First-principles data

crystal & symmetry & system & functional & remark & result & expt. \\
\hline
LiUNbO6 & P21/c & - & DFT-r2SCAN & - & lithium phonon band centre 316 cm-1; uranium phonon band centre 153 cm-1; niobium phonon band centre 254 cm-1; oxygen phonon band centre 412 cm-1 & - \\
Ni₇Ge₃ & #12 & - & r2SCAN with the coupling to phonons & - & linear specific heat coefficient at the r2SCAN level 14.00 mJ/(mol K²) & - \\
AgPb₂PuO₆ & #146 & - & DFT-r2SCAN & - & average electron effective mass 18.00 mₑ & - \\
La₃ZnSi & #2 & - & DFT-r2SCAN & - & stiffness coefficient c45 -2.8 GPa; stiffness coefficient c46 3.4 GPa; stiffness coefficient c56 10.2 GPa & - \\
La2HfPt4Si3 & P-4m2 & - & DFT-r2SCAN & - & reflectivity (450 nm) 43 %; reflectivity (550 nm) 39 %; reflectivity (633 nm) 46 %; reflectivity (650 nm) 45 % & - \\
UCrP & P21/m & - & DFT-r2SCAN & - & free-carrier plasma frequency 1.93 eV; rms electron group velocity at EF 1.89 ×10⁵ m/s; resistivity–mean free path product (ρλ) 26.0 ×10⁻¹⁶ Ω m²; smallest intraband plasma frequency 1.27 eV; maximum plasma frequency 2.32 eV; electrical resistivity times electron mean free path (ρ·λ) for transport along the best axis 18.3 ×10⁻¹⁶ Ω m² & - \\
TaMn & #221 & - & DFT-r2SCAN & - & real part of the relative permittivity at 633 nm 22; imaginary part of the dielectric function at 633 nm 35 & - \\
I4̄2d AgInTe₂(001) contacted by Fm3̄m TaN(100) & - & - & r2SCAN+rVV10 with HSE06 band edges & this method failed a lab check: a barrier's change between two metals on one substrate & n-type SBH 0.74 eV; p-type SBH 0.05 eV & - \\
YPt5As & P4/mmm & neutral Pt vacancy (10-fold site), 28-atom cell & rev-vdW-DF2 & - & electronic DOS in a window of about ±0.4 eV centered on the Fermi energy 0.301 states/eV per atom & - \\
spinel CoFe2O4 & Fd-3m & at 6 GPa & DFT-PBEsol & doubtful: two programs disagree under PBEsol & magnetic moment per atom 0.71 μB/atom & CoFe2O4 (inverse spinel, Fd-3m) at ambient pressure: saturation moment per atom 0.529 μB (extrapolated to 0 K) \\
Na2BaSi2O6 & P21 & at 300 K & DFT-r2SCAN & - & cubic-to-harmonic force ratio in percent at classical thermal displacements 15; Γ_4ph as a percentage of Γ_total for heat-carrying phonons 18; off-diagonal contribution to lattice thermal conductivity in percent 27 & - \\
La₄SnCSb & #63 & - & DFT-r2SCAN & - & mean La Bader volume 25.5 Å³; mean Sn Bader volume 50.0 Å³; mean C Bader volume 17.8 Å³; mean Sb Bader volume 49.2 Å³ & - \\
NaCuZrSe₂S & #12 & - & DFT-r2SCAN & - & average electron effective mass 0.83 mₑ & - \\
Cu₁₆Fe₆O₁₇ & #5 & - & DFT-HSE06 & - & formation enthalpy -0.93 eV per atom & - \\
FrGaS₂(001) slab & #15 & film thickness 5.4 Å & DFT-r2SCAN & - & CBM depth below vacuum 1.71 eV & - \\
CsSrAsCl₆ & #149 & - & r2SCAN+rVV10 & - & absolute value of the nuclear quadrupole coupling constant of strontium 25.7 MHz; maximum strontium nuclear quadrupole resonance (NQR) frequency 4.28 MHz; electric field gradient Vzz at As -0.125 ×10²¹ V/m²; EFG asymmetry parameter η at the As site 0.00; absolute value of the nuclear quadrupole coupling constant of arsenic 0.936 MHz; maximum arsenic nuclear quadrupole resonance (NQR) frequency 0.468 MHz & - \\
full-Heusler Co2ZrGa & Fm-3m & - & DFT-r2SCAN & - & Ga 4p orbital occupancy per atom 2.6; occupied Ga 4p band center relative to the Fermi level -3.40 eV & - \\
CaPdSeO₆ & #149 & n-type carriers & r2SCAN+SOC & - & peak relaxation-time-normalized power factor at 300 K 16 ×10¹⁰ W/(m K² s); peak relaxation-time-normalized power factor at 600 K 26 ×10¹⁰ W/(m K² s); peak relaxation-time-normalized power factor at 900 K 27 ×10¹⁰ W/(m K² s) & - \\
Mg₅In & #155 & - & DFT-r2SCAN & - & density 2.91 g/cm^3; decomposition energy (negative if stable) 18 meV atom⁻¹; cohesive energy (E_coh) 1.88 eV per atom; electronic DOS g(EF) 0.35 per eV per atom & - \\
B2 AuMg & Pm-3m & +2.25% biaxial strain in the (001) plane & DFT-HSE06 & doubtful: the k-mesh, or the interpolation on it, may be too coarse & strain energy per atom 7.254 meV atom⁻¹; mean in-plane normal stress in the tension-positive convention 3.060 GPa & - \\
C12H8Cl2N2O2Os & Pc & - & r2SCAN+rVV10 & - & energy above the hull (EAH) 218 meV atom⁻¹; cohesive energy (E_coh) 5.35 eV per atom; density 2.40 g/cm^3; energy of formation including the spin-orbit interaction -0.248 eV per atom & - \\
K₅AgBi₂ & #166 & - & r2SCAN+rVV10 & - & potassium phonon band centre 92 cm-1; silver phonon band centre 81 cm-1; bismuth phonon band centre 58 cm-1 & - \\
LaMoO4Cl & P21/c & - & DFT-r2SCAN & - & La 5d orbital occupancy per atom 1.1; band center ε_5d − E_VBM of occupied La states -2.71 eV; La 4f orbital occupancy per atom 0.2; band center ε_4f − E_VBM of occupied La states -1.82 eV; Mo 4d orbital occupancy per atom 3.3; band center ε_4d − E_VBM of occupied Mo states -4.20 eV & - \\
ordered Hf₀.₅Zr₀.₅O₂ & #4 & - & DFT-r2SCAN & signs depend on the cell's orientation & piezoelectric charge constant (d34) -3.4 pC/N; piezoelectric charge constant (d36) 0.3 pC/N & - \\
Ag5(HF2)2F8 & C2/m & - & DFT-r2SCAN & - & lowest optical phonon frequency at Γ 25 cm-1 & - \\
NpNbO₄ & #15 & - & DFT-r2SCAN & - & average electron effective mass 2.60 mₑ & - \\
Rb₃Ca₂Br₇ & #139 & - & r2SCAN+rVV10 & - & energy above the hull (EAH) 35 meV atom⁻¹; cohesive energy (E_coh) 3.59 eV per atom; density 3.36 g/cm^3 & - \\
Y₄Rh₅In & #123 & - & DFT-r2SCAN & - & B0 124 GPa & - \\
glassy O-Zr (33.3 at.% Zr, balance O) & - & Feᵢ & DFT-HSE06 & this method missed its lab check; a learned potential made the glass; only 2 of 6 sites gave a value & σ[ε_vert(+3→+4) − E_VBM] over sites 0.16 eV & - \\
C4H6O7Sr & P21 & - & r2SCAN+rVV10 & - & average volume per atom 9.8 A^3/atom & volume 10.15 Å³/atom (298 K, diffraction) \\
GaAl₂N₃ & #8 & N_Al, at (0.67, 0, 0.33) on Wyckoff site 2a, growth optimized to form this defect & r2SCAN with HSE06 band edges & further charges may be stable & E_form at the VBM (q = +2) 5.89 eV; E_form at the VBM (q = +1) 6.87 eV; E_form at the VBM (q = 0) 9.17 eV; E_form at the VBM (q = -1) 11.79 eV; E_form at the VBM (q = -2) 15.70 eV & - \\
CaAl₂O(BO₃)₂ & #167 & Si_Al & r2SCAN with HSE06 band edges & - & ZPL position for hole capture by a center of charge 0 5.05 eV; relaxation energy for hole capture in charge state 0 2.53 eV; average phonon energy for hole capture in charge state 0 93 meV; lower bound on the Huang–Rhys factor S for hole capture in charge state 0 27.2; classical activation energy for non-radiative capture of a hole by the defect with charge 0 0.63 eV; free-to-bound emission peak (radiative hole capture, initial q = 0) 2.52 eV & - \\